| compound | symmetry | case | theory | remark | theoretical VBM–CBM gap [eV] | lab value |
|---|---|---|---|---|---|---|
| Mg3 O6 Te1 | R-3, no. 148 | - | GW (G0W0 from r2SCAN) | - | 6.3 | - |
| CdIn2S4 | Fd-3m | on the r2SCAN structure | B3LYP | - | 2.4 | band gap = 2.2 eV (single crystal, 0 K, electrical measurements) |
| ordered K0.5Rb0.5MgSb | P4mm, no. 99 | - | hybrid DFT (HSE06) | - | 1.7 | - |
| Mn2TiSe4 | Cm | (010) surface, 8.7 Å film | HISS | - | 0.0 | - |
| AgCr2Se4 | Fd-3m | - | hybrid DFT (HSE06) | - | 0.0 | - |
| ordered Ga0.75Al0.25N | Pm, no. 6 | - | DFT (r2SCAN) | - | 2.9 | Ga0.75Al0.25N (alloy, amorphous): optical gap = 4.1 eV (film, from transmission cutoff near 300 nm, UV-visible transmission) |
| Cl6 In1 Np1 Tl1 | P4_2nm, no. 102 | - | hybrid DFT (HSE06) | - | 2.1 | - |
| Ag2ZnSiS4 | Pc | +0.5% uniaxial strain along [001] | B3PW91 | - | 3.3 | unstrained Ag2ZnSiS4 (monoclinic, Pc): band gap = 3.28 eV (direct) |
| B6 O13 Zn4 | I-43m, no. 217 | - | hybrid DFT (HSE06) | - | 5.5 | band gap = 5.8 eV |
| Ca1 Fe1 O12 P4 | C2/c, no. 15 | - | hybrid DFT (HSE06) | - | 4.5 | - |
| Br2 Sn1 | P-3m1, no. 164 | - | hybrid DFT (HSE06) | - | 2.6 | Br2 Sn1 (Pnma): band gap = 3.5 eV (single crystal, 300 K, optical absorption) |
| C6H4AgNO2 | P2_1/c, no. 14 | - | r2SCAN+rVV10 | - | 2.3 | - |
| Ac1 K2 Nd1 Te4 | P2/m, no. 10 | - | r2SCAN+rVV10 | 4f levels left out | 1.8 | - |
| O4 Ti1 V1 | I-4m2, no. 119 | +1.5% biaxial strain in the (001) plane | LAK | - | 0.0 | - |
| Cl8 Mg3 Ni1 | R-3m, no. 166 | - | hybrid DFT (HSE06) | - | 4.4 | - |
| ordered In0.75Ga0.25Se0.5S0.5 | R3m, no. 160 | - | HSE06+D3(BJ) | - | 1.5 | - |
| Al8 Au3 Y3 | C2/m, no. 12 | - | DFT (r2SCAN) | - | 0.0 | - |
| Ir1 La4 Si1 | P2_1/m, no. 11 | - | DFT (r2SCAN) | - | 0.0 | - |
| As1 S6 Sb3 | Pmc2_1, no. 26 | start: r²SCAN | GW (G0W0 from r2SCAN) | - | 1.5 | - |
| Co1 Fe3 Mn2 | C2/m, no. 12 | +1.6% biaxial strain in the (001) plane, other dimensions held | hybrid DFT (HSE06) | - | 0.0 | - |
| moissanite-6H (SiC) | - | +1.5% shear strain between [1-100] and [11-20] | B3PW91 | - | 3.3 | unstrained SiC (6H, P63mc): band gap = 3.03 eV (300 K) |
| Er1 P2 Se6 Tl1 | P2_1, no. 4 | - | hybrid DFT (HSE06) | 4f levels left out | 2.1 | band gap = 2.13 eV (powder, diffuse reflectance) |
| Ru4 Si3 Zn1 | P4/mmm, no. 123 | - | hybrid DFT (HSE06) | - | 0.0 | - |
| Ca2Pd4Si3 | Cmce | - | hybrid DFT (HSE06) | - | 0.0 | - |
| Ba3 Cl1 F5 Hf2 K2 O5 | P4/nmm, no. 129 | - | DD-RSH-CAM with spin-orbit coupling | - | 7.3 | - |
| Fe1 Nb1 P1 | Pnma, no. 62 | - | hybrid DFT (HSE06) | - | 0.0 | - |
| Bi2 S2 Se1 | R-3m, no. 166 | - | HSE06+D3 | - | 1.5 | - |
| Mo1 S8 Ti1 W2 | P3m1, no. 156 | +1.6% biaxial strain in the (0001) plane, other dimensions held | BEEF-vdW | - | 0.0 | - |
| Ba3 Ga2 Ge1 Sn1 | Imm2, no. 44 | - | hybrid DFT (HSE06) | - | 0.0 | - |
| Co3(C2O4)(SeO3)2 | C2/m | - | r2SCAN+U | - | 2.7 | - |
| ordered Y3Sn0.5Ge0.5C | Fm-3m, no. 225 | - | DFT (r2SCAN) | - | 0.0 | - |
| Mn3 W1 Zr2 | R-3m, no. 166 | - | DFT (r2SCAN) | - | 0.0 | - |